r²SCAN+rVV10 gives C$_{11}$H$_{14}$Cl$_{3}$NO$_{6}$ (P2$_{1}$) an electric field gradient (EFG) V$_{zz}$ at nitrogen nuclei of -7.20 ×10²¹ V/m², a quadrupole asymmetry parameter for nitrogen of 0.37, a magnitude of C$_{Q}$(N) of 3.56 MHz and a highest nuclear quadrupole resonance frequency of nitrogen of 3.00 MHz.
r²SCAN+rVV10 predicts that Br$_{6}$CuKSe (C2) has a m$_{e}$* along b of 1.6 m0, a m$_{e}$* along [10$\bar{1}$] of 2.1 m0 and a m$_{e}$* (4° from [101]) of 5.5 m0.
r²SCAN+U predicts that hexagonal potassium hexafluoromanganate(IV) has an elastic stiffness constant C$_{11}$ of 53.0 GPa, an elastic stiffness constant C$_{12}$ of 19.6 GPa, an elastic stiffness constant C$_{13}$ of 17.8 GPa, an elastic stiffness constant C$_{33}$ of 46.1 GPa and an elastic stiffness constant C$_{44}$ of 14.0 GPa.
DFT-r2SCAN gives Ga$_{2}$NiY (Cmmm) a ratio of absorption cross-section to particle volume for a small sphere suspended in water at wavelengths of 400 to 700 nm of 23 μm²/μm³ and a ratio of absorption cross-section to particle volume for a small sphere suspended in water at wavelengths of 700 to 1350 nm of 6.2 μm²/μm³.
r²SCAN+rVV10 predicts that SbTe$_{4}$Ti (C2/m) has a reflectivity for light of wavelength 450 nm of 49 %, a reflectivity for light of wavelength 550 nm of 43 %, a reflectivity for light of wavelength 633 nm of 41 % and a reflectivity for light of wavelength 650 nm of 42 %.
r²SCAN+rVV10 gives NdS(100)/Cu$_{3}$Al(001) an interfacial work of separation of 1.89 J m-2, a minimum atom–atom distance between film and substrate of 2.37 angstrom and a contact potential difference of -2.46 eV.
DFT-r2SCAN gives FInO$_{3}$Se (P2$_{1}$/m) an E$_{hull}$ of 10 meV atom⁻¹, a cohesive energy per atom of 3.94 eV/atom and a density ρ of 4.80 g/cm^3.
DFT-r2SCAN gives a neutral N vacancy in Ca3Ni4Si4N3 (I4/mmm) a total magnetic moment difference (cell with one vacancy minus perfect cell) of 0.00 μ_B.
DFT-r2SCAN gives ClLa$_{3}$O$_{8}$Si$_{2}$ (C2/c) (temperature: 600 K) a cutoff frequency for 50% of the phonon heat transport of 66 cm-1 and a cutoff frequency for 90% of the phonon heat transport of 544 cm-1.
DFT-r2SCAN predicts that LaAlO$_{3}$ (lanthanum aluminate) (Imma) (temperature: 600 K) has a κ$_{L}$,a of 5.9 W/m·K, a κ$_{L}$ along b of 5.2 W/m·K and a lattice part of the thermal conductivity along c of 5.7 W/m·K.
HSE06 + spin-orbit coupling predicts that electrons in CdBeTe2 (Pmn21) has a thermopower S with 1e+18 carriers/cm³ at 300 K of -402 μV K⁻¹, a thermopower S with 1e+19 carriers/cm³ at 300 K of -212 μV K⁻¹, a thermopower S with 1e+20 carriers/cm³ at 300 K of -75 μV K⁻¹ and a thermopower S with 1e+21 carriers/cm³ at 300 K of -43 μV K⁻¹.
DFT-r2SCAN predicts that LaSc$_{2}$Zn$_{3}$ (P4/mmm) has an average QTAIM charge of La of 1.02 e, an average QTAIM charge of Sc of 1.44 e and an average QTAIM charge of Zn of -1.30 e.
a hybrid's calculation of manganese's light (HSE06 ΔSCF on r²SCAN+U's structure, scaled to measurement) gives Mg4TeSe2S (P-4m2) a Mn²⁺ emission energy of 2.182 eV.
r²SCAN+rVV10 predicts that C$_{20}$H$_{20}$N$_{6}$NiO$_{10}$ (P$\bar{1}$) has a heat of formation of -0.32 eV/atom.
DFT-r2SCAN predicts that Ca$_{3}$Ir$_{6}$P$_{5}$ (Pmmn) has a minimum Ir–P interatomic distance of 2.29 angstrom and a minimum Ca–P interatomic distance of 2.90 angstrom.
DFT-r2SCAN gives Cr$_{2}$Na$_{2}$Se$_{6}$Sn (C2/m) an average electron effective mass of 1.30 m0.